DFT results

1. WAc2LiO6 (P2_1/c): r2SCAN+U volume 13.2 Å³ per atom
2. RuTaAs (F-43m): LDA volume 16.9 Å³ per atom
3. Nb3Dy2Si4 (Pnma): r²SCAN volume 18.0 Å³ per atom
4. Sn4CuPd (I4/mcm): r²SCAN volume 21.3 Å³ per atom
5. PuO2H2Cl (P2_1/m): r²SCAN volume 12.7 Å³ per atom
6. ordered Mg0.5Cd2.5Pt2Au (I4/mmm): MS0 volume 16.9 Å³ per atom
7. NaGa(SO4)2 (C2/m): r2SCAN+rVV10 volume 11.6 Å³ per atom
8. La3Sb5O12 (I-43m): r²SCAN volume 17.5 Å³ per atom
9. Mo8W56O (Cm), ISPIN = 1: r²SCAN volume 15.8 Å³ per atom
10. CuLi2Cl3 (Imm2): r²SCAN volume 19.9 Å³ per atom
11. ordered Hg0.5Cd0.5Se0.5Te0.5 (Fmm2): GGA-PBEsol volume 31.4 Å³ per atom
12. NaPuMoO8Se (I-4): r²SCAN volume 13.1 Å³ per atom
13. HoIrSi (Pnma): r²SCAN volume 17.6 Å³ per atom [measured: volume 17.55 Å³/atom (diffraction)]
14. VF5 (P4/n), 1.5 GPa: HSE06+D3 volume 13.1 Å³ per atom [measured: VF5 (Pnma) at ambient pressure: volume 14.16 Å³/atom (diffraction)]
15. TaMoW2 (Fm-3m): GGA-PBEsol volume 16.0 Å³ per atom
16. BiZnCaSb (I4/mmm): HSE volume 27.0 Å³ per atom
17. Cu3NbSe3Te (R3m): r²SCAN volume 23.6 Å³ per atom
18. FeBaS2O8 (P-3m1), -1.5% axial strain in the [0001] direction: r²SCAN volume 14.3 Å³ per atom
19. CuPtPdSc (I-4m2): r²SCAN volume 15.2 Å³ per atom
20. InSc2N3 (I4/mmm): r²SCAN volume 11.8 Å³ per atom
21. AuCd-type IrMo: r2SCAN+SOC volume 14.7 Å³ per atom [measured: volume 14.64 Å³/atom (diffraction)]
22. NdAsO4 (I41/a): r²SCAN volume 12.7 Å³ per atom
23. GaTlSSe (P3m1): PET-OMat-S+D3(BJ) (machine-learned potential) volume 25.4 Å³ per atom
24. VNb5Sn2 (P-4m2): GGA-PBEsol volume 17.6 Å³ per atom